{"compound": "La6RuPd2 intermetallic", "space_group": "P21/c", "method": "r²SCAN", "mean Bader basin volume (La) [Å³]": 30.8, "mean Bader basin volume (Ru) [Å³]": 29.1, "mean Bader basin volume (Pd) [Å³]": 33.9}
{"compound": "ThCr2Si2-type SrRh2As2", "system": "uniaxial [001] strain of +3.6%", "method": "r²SCAN", "lowest optical phonon at the zone centre (negative if imaginary) [cm⁻¹]": 87.52}
{"compound": "barium indium oxide (Ba4In6O13)", "space_group": "Iba2", "system": "(100)-oriented surface", "method": "r²SCAN", "surface ionization energy [eV]": 5.51}
{"compound": "beryllium cadmium oxide (BeCdO2)", "space_group": "Pmn21", "method": "HISS+SOC", "lowest optical phonon at the zone centre (negative if imaginary) [cm⁻¹]": 77.99}
{"compound": "cadmium neptunium bromide (CdNpBr6)", "space_group": "C2/m", "method": "HSE", "calculated band gap [eV]": 2.84}
{"compound": "RaSr3Sn2 intermetallic", "space_group": "Pmc21", "method": "r²SCAN", "electrons per atom (filled shells, Sn 5s)": 1.7, "band centre from the valence band top (filled shells, Sn 5s) [eV]": -6.33, "electrons per atom (filled shells, Sn 5p)": 4.4, "band centre from the valence band top (filled shells, Sn 5p) [eV]": -0.89}
{"compound": "lanthanum titanium vanadium nitride (La2TiVN5)", "space_group": "Cmc21", "method": "r²SCAN", "bulk over shear modulus": 2.24, "longitudinal sound speed [km/s]": 6.11, "transverse sound speed [km/s]": 3.23, "mean sound speed [km/s]": 3.61, "Debye temperature [K]": 450, "minimum lattice thermal conductivity [W/(m K)]": 1.2}
{"compound": "niobium molybdenum nitride (NbMoN)", "space_group": "P4/nmm", "system": "under biaxial strain of +2% in the (001) plane, other dimensions fixed", "method": "HSE", "lowest optical phonon at the zone centre (negative if imaginary) [cm⁻¹]": 136.3}
{"compound": "bismuth aluminum oxide (Bi3AlO6)", "space_group": "Cmc21", "method": "r2SCAN shifted to the HSE06 gap", "refractive index at 589 nm (along a)": 2.42, "refractive index at 589 nm (along b)": 2.39, "refractive index at 589 nm (along c)": 2.42}
{"compound": "LiNbO3-type ZnTiO3", "space_group": "R3c", "system": "under uniaxial strain of -4.5% in the [0001] direction, other dimensions fixed", "method": "HSE06+BSE", "binding energy of the lowest direct exciton [eV]": 0.439, "energy of the lowest bright exciton [eV]": 4.268, "refractive index at 589 nm with excitons": 2.474}
{"compound": "BiSeBr", "space_group": "P63mc", "lab value": "BiSeBr (Pnma): band gap = 1.5 eV (experimental value quoted from Springer Materials)", "method": "HSE06+D3", "calculated band gap [eV]": 1.96}
{"compound": "barium rhodium silicide (Ba2Rh2Si)", "space_group": "R-3m", "method": "SevenNet-0 (machine-learned potential)", "lowest optical phonon at the zone centre (negative if imaginary) [cm⁻¹]": 37.12}